Computed values

r²SCAN gives ZrPb2 (Cmcm) a volume of 25 Å³/atom.
SOGGA gives HfZn (No. 129) a volume of 17 Å³/atom.
r²SCAN gives CrAl3 (No. 12) a volume of 15 Å³/atom.
r2SCAN+rVV10 gives NiCr2Se4 (C2/m) a volume of 18 Å³/atom.
r2SCAN+rVV10 predicts that C6H2F4 (C2/c) has a volume of 11 Å³/atom.
Experiment gives unstrained NbTe2 (C2/m) a volume of 26.20 Å³/atom (diffraction). GGA-PBEsol gives 1T''-niobium ditelluride (uniaxially strained by +0.75% along [010]) a volume of 25 Å³/atom.
r2SCAN+rVV10 predicts that Cs10LiBiCu4Nb4Te20 (No. 5) has a volume of 38 Å³/atom.
r2SCAN+U predicts that Ni3IrO5 (Pmn21) has a volume of 10 Å³/atom.
r²SCAN gives Y3CuSiS7 (No. 173) a volume of 20 Å³/atom.
SevenNet-0 (machine-learned potential) gives SbSO3F (No. 11) a volume of 18 Å³/atom.
HSE gives AgB (No. 139) a volume of 14 Å³/atom.
HSE06+D3 gives Mg3SiS2F6 (No. 164) a volume of 13 Å³/atom.